Calculated properties

Compound & Symmetry & Theory & Mean atomic volume [Å³/atom] & measured \\
\hline
C$_{20}$H$_{14}$F$_4$O$_4$ & P-1 & r²SCAN+rVV10 & 9.5 & volume 10.56 Å³/atom (203 K, diffraction) \\
lanthanum cobalt nickel phosphide (La$_2$Co$_3$NiP$_4$) & P-4m2 & DFT-r2SCAN & 15.2 & - \\